DFT results

compound & space group & case & functional & remark & result & lab value \\
\hline
Br5 Hg1 Pt1 & C2/c, monoclinic & - & r2SCAN+rVV10 & - & mean atomic volume 28.2 Å³/atom & - \\
crystalline Rh₃Ni gate on amorphous Al₂O₃, with 7 O/nm² at the interface & - & - & DFT (r2SCAN) & a learned potential made the glass; this method failed its lab check & effective work function (EWF) 6.363 eV & - \\
Br3 Cu1 K1 Na1 & P2₁/m, monoclinic & - & r2SCAN+rVV10 shifted to the HSE06 gap & - & zero-frequency electronic refractive index 1.74; electronic contribution to the dielectric constant 3.03; index of refraction n for 589 nm light 1.77; long-wavelength Δn 0.022; 589 nm birefringence 0.028; Abbe number V_d 32 & - \\
Ag1 Pd3 & Cmmm, orthorhombic & - & DFT (r2SCAN) & - & electron-phonon interaction constant lambda 0.257; electron mean free path λ (300 K) 11.60 nm & - \\
hexagonal BN & - & tungsten incorporated on the boron sublattice (WB) & DD-RSH-CAM & - & trap level E_t − E_v (2+/3+) 0.01 eV; trap depth E_c − E_t (2+/3+) 6.73 eV; trap level E_t − E_v (+/2+) 1.33 eV; trap depth E_c − E_t (+/2+) 5.41 eV; trap level E_t − E_v (0/+) 3.83 eV; trap depth E_c − E_t (0/+) 2.91 eV & - \\
a-Mo₇₂Ti₁₆Y₁₂ & - & - & DFT (r2SCAN) & a learned potential made the glass; some cells are partly ordered & harmonic specific heat at 100 K 0.187 J/(g K); harmonic specific heat at 150 K 0.232 J/(g K); harmonic specific heat at 200 K 0.253 J/(g K); harmonic specific heat at 250 K 0.264 J/(g K); harmonic specific heat at 300 K 0.270 J/(g K); harmonic specific heat at 400 K 0.277 J/(g K) & - \\
Cl2 O5 Sb4 & P2₁/c, monoclinic & - & hybrid DFT (HSE06) & - & calculated E_g (direct) 3.95 eV; calculated band gap in the presence of spin-orbit coupling 3.41 eV; calculated spin-orbit-corrected direct band-gap energy 3.88 eV & band gap = 3.36 eV (monoclinic, powder, UV-vis diffuse reflectance) \\
V2C & P-3m1 & (01-13) surface & DFT (r2SCAN) & - & specific surface energy 3.04 J m-2 & - \\